Computed values

formula, space group, case, functional, remark, result, expt.
rhombohedral Cr2 O8 Tl3, R-3m, -, r2SCAN+rVV10, -, conduction-band density-of-states effective mass 6.6 m_0; effective DOS Nc (T = 300 K) 4.2e+20 cm⁻³; spacing of the two lowest conduction bands in the spin channel of the CBM 1.42 eV; effective mass of holes 6.2 m_0; density of states effective mass of holes 7.5 m_0; valence-band effective DOS at room temperature 5.1e+20 cm⁻³, -
monoclinic Ge1 In1 Pd6 Sr2, C2/m, -, DFT-r2SCAN, -, elastic stiffness constant C44 31.7 GPa; elastic stiffness constant C55 27.1 GPa; elastic stiffness constant C66 34.5 GPa; elastic stiffness constant C15 -11.4 GPa; elastic stiffness constant C25 -19.0 GPa; elastic stiffness constant C35 -15.8 GPa, -
tetragonal Mo5 Nb1 W2, I4/mmm, "neutral tungsten-site vacancy (V_{W}), 32-atom supercell", HSE12, -, DOS within ~0.4 eV of EF 0.441 states/eV per atom, -
beta-lithium orthovanadate, -, calculated at 600 K, DFT-r2SCAN, -, median group velocity of heat-carrying phonons 3.5 km/s, -
OsGa3, P42/mnm, self-trapped electron, DFT-r2SCAN, no self-trapped carrier was found, E_trap 0.00 eV, -
tetragonal bismuth vanadate, I4_1/a, in the unit cell of YVO4, HSEsol, -, frequency of the lowest Γ-point optical mode (negative values denote imaginary frequencies) 96.66 cm-1, -
rhombohedral Bi1 Ca2 O6 Sb1, R3, calculated at 600 K, DFT-r2SCAN, -, percentage ratio of third-order to harmonic forces under classical thermal sampling 24; percent 4-phonon contribution to τ⁻¹ of heat-carrying phonons 10; coherence contribution to lattice thermal conductivity in percent 27, -
monoclinic F1 O3 V1 Zn1, P2_1/m, -, DFT-r2SCAN, -, zz component of the Zn electric-field-gradient tensor in its principal axis system -5.57 ×10²¹ V/m²; quadrupole asymmetry parameter for zinc 0.99; Zn quadrupolar coupling constant CQ (absolute value) 16.4 MHz; position of the highest-frequency peak in the zinc NQR spectrum 4.35 MHz; zz component of the V electric-field-gradient tensor in its principal axis system 5.03 ×10²¹ V/m²; quadrupole asymmetry parameter for vanadium 0.70, -
D019 Fe3Sn, -, shear strain of +3.6% between the [11-20] and [0001] directions, DFT-r2SCAN, -, frequency of the lowest Γ-point optical mode (negative values denote imaginary frequencies) 98.10 cm-1, -
orthorhombic Cu1 Ni2 S3, Fdd2, -, DFT-r2SCAN, -, net magnetic moment μ 0.02 μB/atom, -
orthorhombic ScSi(010)/rhombohedral Bi2Te3(0001) interface, -, -, r2SCAN+rVV10, -, shortest interfacial contact distance 2.89 Å, -
brown phase BaNd2CuO5, -, -, DFT-r2SCAN, -, formation energy -2.86 eV per atom, -
Sr3CaTe4, Cmmm, -, r2SCAN+rVV10, -, elastic stiffness constant C44 17.1 GPa; elastic stiffness constant C55 39.4 GPa; elastic stiffness constant C66 17.2 GPa, -
Pb2WO5, C2/m, -, DFT-r2SCAN, -, average partial charge on lead by Bader partitioning 1.43 e; average partial charge on tungsten by Bader partitioning 2.90 e; average partial charge on oxygen by Bader partitioning -1.15 e, -
Ca0.75Y0.25Mn2Ge2, I4/mmm, disordered solid solution, DFT-r2SCAN, -, energy of mixing 3.0 meV/atom; regular solution parameter Ω 0.080 eV per shared site; spin magnetisation per atom 0.00 μB/atom; D_calc 5.48 g/cc; unit-cell volume increase over the Vegard value -0.4 %, -
double perovskite Sr2CeIrO6, -, -, DFT-r2SCAN, -, rms vibrational amplitude of strontium along a single axis at T = 298 K 0.092 Å; rms vibrational amplitude of cerium along a single axis at T = 298 K 0.063 Å; rms vibrational amplitude of iridium along a single axis at T = 298 K 0.055 Å; rms vibrational amplitude of oxygen along a single axis at T = 298 K 0.093 Å, -
triclinic C2H8ClN5O, P-1, -, r2SCAN+rVV10 shifted to the HSE06 gap, -, "principal refractive index at 589 nm (9° from b) 1.54; refractive index (589 nm, 39° from c) 1.74; index of refraction at 26° to the a-axis for a wavelength of 589 nm 1.76", -
rhombohedral Ni1 O6 Pt1 Sr3, R-3c, -, DFT-r2SCAN, -, largest local magnetic moment (spin contribution) 1.627 μ_B, -
orthorhombic Cu2 I3 Rb1, Pnma, -, r2SCAN+rVV10, -, average atomic basin volume of rubidium from Bader analysis 29.5 Å^3; average atomic basin volume of copper from Bader analysis 14.8 Å^3; average atomic basin volume of iodine from Bader analysis 46.0 Å^3, -
tetragonal Ba2 In1 O6 U1, I4/m, -, r2SCAN+U, -, zz component of the Ba electric-field-gradient tensor in its principal axis system -5.85 ×10²¹ V/m²; quadrupole asymmetry parameter for barium 0.00; Ba quadrupolar coupling constant CQ (absolute value) 33.4 MHz; position of the highest-frequency peak in the barium NQR spectrum 16.7 MHz; zz component of the In electric-field-gradient tensor in its principal axis system 0.11 ×10²¹ V/m²; quadrupole asymmetry parameter for indium 0.00, -
triclinic Br1 Mo1 O4 Pr1, P-1, -, DFT-r2SCAN, -, Br 4p orbital occupancy per atom 5.5; barycentre of the filled part of the Br 4p band referenced to the valence band edge Ev -1.07 eV, -
Er2(SeO3)3, P-1, -, r2SCAN shifted to the HSE06 gap, -, "principal refractive index at 589 nm (23° from b) 1.81; index of refraction at 15° to the a-axis for a wavelength of 589 nm 1.85; refractive index (589 nm, 43° from c) 1.95", -
cubic Ge1 In4 S1 Te3, Pa-3, -, DFT-HSE06, -, calculated E_gap 1.38 eV, -
monoclinic cadmium tetraphosphide, P2_1/c, -, DFT-r2SCAN, -, bulk modulus K 64 GPa, -
zinc-blende BP, F-43m, -, GFN1-xTB (tight binding), -, cell volume per atom 12.0 A^3/atom, volume = 11.68 Å³/atom (diffraction)
Sc2Zr2O7, C2/m, -, DFT-r2SCAN, -, αe 3.79; conduction-band polaron binding energy 203 meV; electron polaron effective mass 2.1 m_0; mean energy of the longitudinal polar phonons 51 meV, -
monoclinic Ag1 C2 La1 O6, C2/c, positive charge carriers (holes), r2SCAN+SOC, "The holes are so heavy that they may hop rather than move in bands, which the calculation assumes", thermopower at 600 K for a doping level of 1e+18 cm⁻³ 835 μV/K; thermopower at 600 K for a doping level of 1e+19 cm⁻³ 637 μV/K; thermopower at 600 K for a doping level of 1e+20 cm⁻³ 438 μV/K; thermopower at 600 K for a doping level of 1e+21 cm⁻³ 235 μV/K, -
monoclinic La2 Pd1 Sn2, C2/m, -, DFT-r2SCAN, -, resistivity–mean free path product along the worst axis 55.2 ×10⁻¹⁶ Ω m², -
monoclinic Bi2 Ge1 O5, C2/c, -, DFT-r2SCAN, -, elastic stiffness constant C11 68.0 GPa; elastic stiffness constant C12 25.3 GPa; elastic stiffness constant C13 52.5 GPa; elastic stiffness constant C22 130 GPa; elastic stiffness constant C23 19.9 GPa; elastic stiffness constant C33 75.9 GPa, -
triclinic C4H6O2S4, P-1, -, r2SCAN+rVV10, -, me* 4.30 m_0, -
orthorhombic Bi3 Cl2 O4 Tl1, Amm2, -, r2SCAN+rVV10, -, zz component of the Tl electric-field-gradient tensor in its principal axis system -10.1 ×10²¹ V/m²; quadrupole asymmetry parameter for thallium 0.27; zz component of the O electric-field-gradient tensor in its principal axis system -6.05 ×10²¹ V/m²; quadrupole asymmetry parameter for oxygen 0.07; O quadrupolar coupling constant CQ (absolute value) 3.75 MHz; position of the highest-frequency peak in the oxygen NQR spectrum 1.12 MHz, -
orthorhombic Ir5 W3, Cmmm, -, DFT-r2SCAN, -, "CIELAB lightness L* 83; a* value 1; CIELAB b* (+ yellow, − blue) 2; C* 3", -